First-principles data

* fingerite (Cu11V6O26): DFT-r2SCAN ratio of bulk modulus to shear modulus 1.86, longitudinal acoustic velocity 5.41 km/s, S-wave velocity V_S 3.03 km/s, mean sound velocity v_m 3.37 km/s, Debye temperature θ_D 446 K, theoretical minimum κ_L 1.3 W/m-K
* SrZr(PO4)2 (space group P-1), Zr on Sr's site, in the growth that favours it most: r²SCAN with HSE06 band edges (remark: further charges may be stable) formation energy E_f of the defect with charge +2 for a Fermi level at the top of the valence band -4.90 eV, formation energy E_f of the defect with charge +1 for a Fermi level at the top of the valence band -0.72 eV, formation energy E_f of the defect with charge 0 for a Fermi level at the top of the valence band 4.64 eV
* lead dihydroxide (space group Cm): r²SCAN shifted to the HSE06 gap refractive index at 589 nm at 6° to the c axis 2.11, refractive index at 589 nm for light polarized almost perpendicular to the bc plane 2.12, n_b(589 nm) 2.15 [expt.: Pb(OH)2 (orthorhombic, Pca21): refractive index = 2.229 (at 589 nm)]
* boron nitride (space group F-43m), (S_N–H_i) defect complex: DFT-HSE06 (remark: shallow levels aren't counted) minimum stable defect charge q 0 e
* Pb2SnAs2S6 (space group P-3): DFT-HSE06 computed minimum direct band gap 1.74 eV, bandgap calculated with spin–orbit coupling (SOC) 0.96 eV, computed smallest same-k valence-to-conduction gap with SOC 1.45 eV
* Tl2CeBr6 (space group R-3): r²SCAN+rVV10 monolayer EA 5.91 eV, single-layer thickness (outermost atoms, center to center) 3.13 angstrom, layer strain upon isolation from the bulk -0.2 %, bulk layer spacing d 5.95 angstrom, distance of closest approach between atoms of different layers 3.68 angstrom
* La5MgAl3 (space group P63/mcm): DFT-r2SCAN PDOS(E_F) of lanthanum 5d orbitals per eV per atom of La 1.25, PDOS(E_F) of lanthanum 4f orbitals per eV per atom of La 0.12, PDOS(E_F) of aluminum 3p orbitals per eV per atom of Al 0.45
* MgCdHg2Se4 (space group Pmm2): DFT-HSE06 conduction-band effective mass 0.09 m0
* tetradymite-type Bi2Te2Se (space group R-3m): rVV10 computed energy gap between occupied and unoccupied states 0.096 eV
* CsRb2RhF6 (space group R-3): DFT-PBEsol ⟨ε_∞⟩ 2.428, long-wavelength index of refraction (isotropic average) 1.558, linear birefringence (e-ray index minus o-ray index) 0.006
* Pt2Te3 (space group R-3m), at 600 K: r²SCAN+rVV10 heat-carrier mean free path (median) 22 nm, thermal-conductivity-weighted median phonon group velocity 1.7 km/s, κ-weighted median phonon relaxation time 11 ps
* Li2TlRhO4 (space group P2/m): DD-r²SCANH computed band gap E_g 2.39 eV
* ε-iron monosilicide (space group P213), structure relaxed at the r²SCAN level: DFT-HSE06 computed band gap E_g 0.00 eV [expt.: band gap = 0.06 eV (electrical transport)]
* Y3RuAg2 (space group P4/mmm): DFT-r2SCAN average Y Bader charge 1.56 e, average Ru Bader charge -1.88 e, average Ag Bader charge -1.40 e
* Pb2InI5 (space group I4/mcm): r²SCAN+rVV10 conduction-band effective mass 0.46 m0
* Ca3Te2S (space group C2/c): r²SCAN+rVV10 G 31 GPa, elastic modulus 76 GPa
* HfNbAl4 (space group F-43m): DFT-r2SCAN heat of formation -0.43 eV per atom
* Sr3LaNb3O12 (space group R3): G0W0 with spin-orbit coupling computed band gap E_g 5.09 eV
* CaCuTeO5 (space group C2/c): DFT-r2SCAN Cu-site μ_spin magnitude (incl. SOC) 0.66 μ_B
* SrSi2B2O8 (space group Pnma): DFT-r2SCAN mean α_L (1000 K) 7.0 ×10⁻⁶ K⁻¹, mean α_L (1300 K) 7.2 ×10⁻⁶ K⁻¹
* Si45Te55 glass: r²SCAN with HSE06's shift (remark: a learned potential made the glass) real part of the refractive index at 1550 nm 3.076
* Ta2Ti3C2N3 (space group P3m1): DFT-PBEsol heat of formation -0.99 eV per atom
* YAl3N4 (space group Cm), N_i: DFT-HSE06 ZPL energy for hole capture by the -1 charge state 1.97 eV, Franck–Condon relaxation energy on hole trapping by the -1 charge state 0.97 eV, mean phonon energy of the q → q + 1 hole-capture transition with q = -1 82 meV, HR factor S, lower limit (h⁺ capture, charge state -1) 11.8, classical nonradiative hole-trapping barrier (defect charge -1 before capture) 0.26 eV, vertical emission energy for radiative hole capture by the -1 state 1.00 eV
* BiPtO3 (space group P21/m): DFT-r2SCAN cell volume per atom 13.2 Å³/atom
* CaIn2Bi2 (space group P63/mmc): r²SCAN+rVV10 K_0 38 GPa
* NH4VO2(SO4)·3H2O (space group P21), holes: HSE06+SOC (remark: The holes are so heavy that they may hop rather than move in bands, which the calculation assumes) highest power factor normalised by the relaxation time at 300 K 2.0 ×10¹⁰ W/(m K² s), highest power factor normalised by the relaxation time at 600 K 1.6 ×10¹⁰ W/(m K² s), highest power factor normalised by the relaxation time at 900 K 1.8 ×10¹⁰ W/(m K² s)
* CoNiRu (space group P3m1): DFT-PBEsol heat of formation 0.17 eV per atom
* Sr4As2N (space group I4/mmm): r²SCAN+rVV10 volume-specific absorption cross-section σ_abs/V of a small sphere in H₂O (400–700 nm) 3.1 μm²/μm³, volume-specific absorption cross-section σ_abs/V of a small sphere in H₂O (700–1350 nm) 14 μm²/μm³
* La4BiAsSe2 (space group P2/m): r²SCAN+rVV10 occupied Bi 6p band centre relative to E_F -2.26 eV, electron occupation of the 4s subshell per arsenic atom 1.5, occupied As 4s band centre relative to E_F -10.52 eV, electron occupation of the 4p subshell per arsenic atom 3.8, occupied As 4p band centre relative to E_F -2.56 eV, electron occupation of the 4p subshell per selenium atom 4.5
* Ba4Ga2O7 (space group P21/c), C_O, Wyckoff position 2a at (0, 0, 0), chemical potentials most favourable to the defect: r²SCAN with HSE06 band edges formation energy E_f of the defect with charge -1 for a Fermi level at the top of the valence band 6.33 eV, formation energy E_f of the defect with charge -2 for a Fermi level at the top of the valence band 10.13 eV
* FePt (001)/Zn2SnO4 (001) [spinel (100)] junction: r²SCAN+rVV10 closest atomic contact across the interface 1.89 angstrom, interface dipole Δ 0.648 eV
* aluminum thiophosphate (space group P-42c), Vac_S, in the growth environment that most promotes this defect: r²SCAN+rVV10 with HSE06 band edges formation energy E_f of the defect with charge 0 for a Fermi level at the top of the valence band 1.69 eV, formation energy E_f of the defect with charge -1 for a Fermi level at the top of the valence band 4.48 eV, formation energy E_f of the defect with charge -2 for a Fermi level at the top of the valence band 6.99 eV